Computed values

PBEsol predicts that BaMg2S3 in #71 has a min. optical phonon freq. at Γ (imag. as negative) of 71.01 cm^-1, an average high-frequency dielectric constant of 5.230, an average linear thermal expansion coefficient at 300 K of 14.83 ppm/°C, a Grüneisen γ(300 K) of 1.532, a Cp (300 K) of 139.80 J/(mol K) and a 298.15 K entropy of 184.26 J/(mol K).
PBEsol gives Ga2BiAs in R3m a min. optical phonon freq. at Γ (imag. as negative) of 39.05 cm^-1, an average linear thermal expansion coefficient at 300 K of 7.376 ppm/°C, a linear thermal expansivity normal to the c-axis at 300 K of 6.332 ppm/°C, a CTE ∥ c at 300 K of 9.464 ppm/°C, a Grüneisen γ(300 K) of 0.776 and a Cp (300 K) of 96.16 J/(mol K).
PET-OMAD-S (machine-learned potential) predicts that Hf2MnRh in #123 has a min. optical phonon freq. at Γ (imag. as negative) of 82.68 cm^-1, an average linear thermal expansion coefficient at 300 K of 7.961 ppm/°C, a linear thermal expansivity normal to the c-axis at 300 K of 8.736 ppm/°C, a CTE ∥ c at 300 K of 6.410 ppm/°C, a Grüneisen γ(300 K) of 1.688 and a Cp (300 K) of 96.04 J/(mol K).
PET-OMAD-S (machine-learned potential) predicts that Ga2PSb in C2/m (remark: doubtful) has a min. optical phonon freq. at Γ (imag. as negative) of 69.14 cm^-1, an average linear thermal expansion coefficient at 300 K of 23.26 ppm/°C, a Grüneisen γ(300 K) of 2.416, a Cp (300 K) of 100.96 J/(mol K) and a 298.15 K entropy of 169.28 J/(mol K).
r2SCAN predicts that Ba2HfPtO6 in #225 has a min. optical phonon freq. at Γ (imag. as negative) of 121.5 cm^-1, an average linear thermal expansion coefficient at 300 K of 6.770 ppm/°C, a Grüneisen γ(300 K) of 1.496, a Cp (300 K) of 203.9 J/(mol K) and a 298.15 K entropy of 232.1 J/(mol K).
PBEsol predicts that scheelite-type BaMoO4 in I41/a has a min. optical phonon freq. at Γ (imag. as negative) of 74.25 cm^-1, an average linear thermal expansion coefficient at 300 K of 12.29 ppm/°C, a Grüneisen γ(300 K) of 1.179, a Cp (300 K) of 118.20 J/(mol K) and a 298.15 K entropy of 151.20 J/(mol K). As measured, it has a linear thermal expansion coefficient of 8.53 10⁻⁶/K (powder, 298 to 1273 K, high-temperature X-ray diffraction), a heat capacity of 118.4 J/(mol K) (298.15 K, low-temperature calorimetry) and a standard entropy of 36.3 cal/(mol K) (298 K).
PBEsol predicts that Na3As in #194 has a min. optical phonon freq. at Γ (imag. as negative) of 65.41 cm^-1, an average linear thermal expansion coefficient at 300 K of 28.78 ppm/°C, a linear thermal expansivity normal to the c-axis at 300 K of 34.27 ppm/°C, a CTE ∥ c at 300 K of 17.80 ppm/°C, a Grüneisen γ(300 K) of 1.286 and a Cp (300 K) of 99.16 J/(mol K). As measured, it has a heat capacity of 97.769 J/(mol K) (single crystal, 298.15 K).
PET-OMAD-S (machine-learned potential) gives CaZrN2 in R-3m a min. optical phonon freq. at Γ (imag. as negative) of 143.1 cm^-1, an average linear thermal expansion coefficient at 300 K of 8.849 ppm/°C, a linear thermal expansivity normal to the c-axis at 300 K of 11.62 ppm/°C, a CTE ∥ c at 300 K of 3.305 ppm/°C, a Grüneisen γ(300 K) of 1.717 and a Cp (300 K) of 80.36 J/(mol K).
PBEsol predicts that Ti2TaBi in P4/mmm has a min. optical phonon freq. at Γ (imag. as negative) of 102.6 cm^-1, an average linear thermal expansion coefficient at 300 K of 9.953 ppm/°C, a linear thermal expansivity normal to the c-axis at 300 K of 8.128 ppm/°C, a CTE ∥ c at 300 K of 13.60 ppm/°C, a Grüneisen γ(300 K) of 1.818 and a Cp (300 K) of 98.00 J/(mol K).
PET-OMAD-S (machine-learned potential) predicts that C11b Ti2Pd has a min. optical phonon freq. at Γ (imag. as negative) of 157.3 cm^-1, an average linear thermal expansion coefficient at 300 K of 11.77 ppm/°C, a Grüneisen γ(300 K) of 1.925, a Cp (300 K) of 71.04 J/(mol K) and a 298.15 K entropy of 95.16 J/(mol K).
r2SCAN gives RhRuAl2 in #225 a min. optical phonon freq. at Γ (imag. as negative) of 223.9 cm^-1, an average linear thermal expansion coefficient at 300 K of 7.381 ppm/°C, a Grüneisen γ(300 K) of 1.759, a Cp (300 K) of 89.60 J/(mol K) and a 298.15 K entropy of 94.76 J/(mol K).
PET-OMAD-S (machine-learned potential) gives Ni5Al3 in Cmmm a min. optical phonon freq. at Γ (imag. as negative) of 134.7 cm^-1, an average linear thermal expansion coefficient at 300 K of 11.41 ppm/°C, a Grüneisen γ(300 K) of 1.813, a Cp (300 K) of 180.72 J/(mol K) and a 298.15 K entropy of 196.96 J/(mol K).
PBEsol predicts that ScSe in #194 has a min. optical phonon freq. at Γ (imag. as negative) of 159.4 cm^-1, an average linear thermal expansion coefficient at 300 K of 11.62 ppm/°C, a linear thermal expansivity normal to the c-axis at 300 K of 12.10 ppm/°C, a CTE ∥ c at 300 K of 10.67 ppm/°C, a Grüneisen γ(300 K) of 1.564 and a Cp (300 K) of 48.50 J/(mol K).
r2SCAN predicts that BaYAgSe3 in #63 has a min. optical phonon freq. at Γ (imag. as negative) of 46.46 cm^-1, an average linear thermal expansion coefficient at 300 K of 16.41 ppm/°C, a Grüneisen γ(300 K) of 1.579, a Cp (300 K) of 148.74 J/(mol K) and a 298.15 K entropy of 256.02 J/(mol K).
PBEsol predicts that LaSi2NbO8 in #119 has a min. optical phonon freq. at Γ (imag. as negative) of 81.57 cm^-1, an average high-frequency dielectric constant of 4.619, an average linear thermal expansion coefficient at 300 K of 2.530 ppm/°C, a Grüneisen γ(300 K) of 0.563, a Cp (300 K) of 208.9 J/(mol K) and a 298.15 K entropy of 197.6 J/(mol K).
r2SCAN gives MgZrIrIn in #216 a min. optical phonon freq. at Γ (imag. as negative) of 128.5 cm^-1, an average linear thermal expansion coefficient at 300 K of 10.02 ppm/°C, a Grüneisen γ(300 K) of 1.963, a Cp (300 K) of 95.04 J/(mol K) and a 298.15 K entropy of 134.88 J/(mol K).